First-principles data

According to DFT-PBEsol, rock-salt CaTe [Fm-3m, no. 225] (at p = 1 GPa) has a calculated minimum direct band gap of 2.409 eV. According to HSE06@PBE, stishovite (SiO2) (uniaxial strain ε = -2% along [110]) has a calculated minimum direct band gap of 7.713 eV. In experiments on unstrained SiO2 (P42/mnm), the optical gap is 8.75 eV (single crystal, 290 K, optical absorption threshold). At the HSE06@PBE level, LiBPbO4 [I-4, no. 82] shows a calculated minimum direct band gap of 3.123 eV. According to hybrid DFT (HSE06), ScAlN2 [P3m1, no. 156] (+2.4% (0001) biaxial strain, out-of-plane dimension fixed) has a calculated minimum direct band gap of 4.193 eV. According to PBE0, LiBr [F-43m] has a calculated minimum direct band gap of 6.747 eV. As measured, LiBr (Fm-3m) has an optical gap of 7.2 eV (lowest absorption peak). At the DFT-PBE level, Ga3Al2PAs4 [R3m] shows a calculated minimum direct band gap of 0.717 eV. At the PBE0 level, LuAsO4 [I41/amd] shows a calculated minimum direct band gap of 6.393 eV. According to HSE06@PBE, MgCdSe2 [P3m1, no. 156] has a calculated minimum direct band gap of 2.114 eV. According to MS2, Cs2SnBrClI4 [I4mm, no. 107] (+3% (001) biaxial strain, out-of-plane dimension fixed) has a calculated minimum direct band gap of 1.133 eV. According to revPBE+D3(BJ), In3AlGa2N6 [P31m, no. 157] (uniaxial strain ε = +3% along [0001]) has a calculated minimum direct band gap of 0.433 eV. According to HSE06@PBE, GaAlSb2 [P-4m2, no. 115] (+2.4% equibiaxial strain in (001)) has a calculated minimum direct band gap of 0.726 eV. At the DFT-PBE level, the (1 0 0) facet of Pb4SnSe5 [I4/mmm, no. 139] (8.6-Å-thick slab) shows a calculated minimum direct band gap of 0.882 eV. At the DFT-PBEsol level, ZnO [F-43m, no. 216] (at p = 9 GPa) shows a calculated minimum direct band gap of 0.688 eV. When ZnO (zinc blende, F-43m) at ambient pressure is measured, the band gap is 3.27 eV. At the PBE0@PBE level, the (0 1 0) facet of SnGeO4 [P21/c, no. 14] (4.7-Å-thick slab) shows a calculated minimum direct band gap of 4.260 eV. At the DFT-PBEsol level, calcite-type MgCO3 (+1.6% (10-10) biaxial strain, out-of-plane dimension fixed) shows a calculated minimum direct band gap of 5.555 eV. According to HSE06@PBE, MgZnSe2 [P3m1, no. 156] (+2% (0001) biaxial strain, out-of-plane dimension fixed) has a calculated minimum direct band gap of 2.448 eV.